First-principles data

[r2SCAN shifted to the HSE06 gap] tetragonal BaC2 (I4/mmm): n∞ = 1.84, optical dielectric constant = 3.40, refractive index n (λ = 589 nm) = 1.89, optical anisotropy Δn in the long-wavelength limit = 0.206, birefringence value (Δn) at λ = 589 nm = 0.245, Abbe value = 23
[HSE] Ag1 In2 Sb1 Te2 (Cmc21, #36): calculated band gap = 0.47 eV
[r²SCAN] F6 Li2 Nb1(10-10) surface (P-31m, #162), terminated by LiF2 over NbF2, from the bulk band edges: surface electron affinity (EA) = 3.16 eV
[HSE06 + SOC] O11 Sn4 Sr4 (Pm, #6), positive charge carriers (holes): largest ratio of power factor to scattering time at room temperature = 5.8 ×10¹⁰ W/(m K² s), largest ratio of power factor to scattering time at 600 K = 13 ×10¹⁰ W/(m K² s), largest ratio of power factor to scattering time at 900 K = 18 ×10¹⁰ W/(m K² s)
[r2SCAN+rVV10] La2 P4 Zn3 (P63/mmc, #194): atomic volume = 22.4 Å^3/atom
[r²SCAN] Ca2 Pd1 Pt3 Sn4 (P-4m2, #115): Im ε_inter at ħω = 0.5 eV = 57, Im ε_inter at ħω = 0.75 eV = 62, Im ε_inter at ħω = 1 eV = 38, Im ε_inter at ħω = 1.25 eV = 25, Im ε_inter at ħω = 1.5 eV = 20, Im ε_inter at ħω = 2 eV = 11
[r2SCAN with HSE06 band edges] SrZr4(PO4)6 (R-3), Tb on Sr's site: non-4f unpaired-electron count for net charge +1 = 0.00, non-4f unpaired-electron count for net charge 0 = 1
[GGA-PBEsol] Au4 Fe1 Mn1 Pd3 (P-1, #2), P-1 atomic arrangement with 67% mixed pairs: formation energy from the elements = -0.09 eV/atom
[r²SCAN] Hg1 Te3 Zn2 (Cc, #9): refractive index n for polarisation along θ = 39° from z, φ = 180° from x = 3.030, refractive index for light polarized along the b axis = 3.049, refractive index n for polarisation along θ = 51° from z, φ = 0° from x = 3.069
[r²SCAN] Sr2CN2Cl2 (P-3m1): atomic volume = 23.6 Å^3/atom [experiment: Sr2CN2Cl2 (C2/m): volume 20.98 Å³/atom (diffraction)]
[r2SCAN+rVV10] C26H18N4 (P-1, #2): CBM effective mass = 4.40 m0
[PET-MAD-S 1.6 (machine-learned potential)] MgInSnSb (P4mm), +0.75% uniaxial strain along [001]: energy difference ΔE with respect to the unstrained lattice = 0.004 meV/atom, σ (uniaxial, tension positive) = 0.033 GPa
[r2SCAN+rVV10] As3 Bi1 (Pmm2, #25): 6s orbital population per Bi atom (occupied states) = 1.9, mean energy of the filled bismuth 6s states measured from the Fermi level = -10.96 eV, 6p orbital population per Bi atom (occupied states) = 2.7, mean energy of the filled bismuth 6p states measured from the Fermi level = -3.83 eV, 4s orbital population per As atom (occupied states) = 1.8, mean energy of the filled arsenic 4s states measured from the Fermi level = -10.81 eV
[r2SCAN+rVV10] Ca1 La2 Se4 (P2/m, #10), calculated at 600 K: cubic force at classical thermal amplitudes (% of harmonic) = 27, percent of heat-carrying phonon scattering due to four-phonon processes = 11, percentage of κ_lat carried by phonon coherences = 10
[r2SCAN+U] RbCrAs2O7 (P-1): mean Bader atomic volume of rubidium = 26.0 Å³, mean Bader atomic volume of chromium = 7.7 Å³, mean Bader atomic volume of arsenic = 7.8 Å³, mean Bader atomic volume of oxygen = 15.6 Å³
[r²SCAN] YScW2N6 (C2/c): one-dimensional r.m.s. amplitude of vibration of yttrium atoms at 0 K = 0.036 Å, one-dimensional r.m.s. amplitude of vibration of scandium atoms at 0 K = 0.042 Å, one-dimensional r.m.s. amplitude of vibration of tungsten atoms at 0 K = 0.027 Å, one-dimensional r.m.s. amplitude of vibration of nitrogen atoms at 0 K = 0.057 Å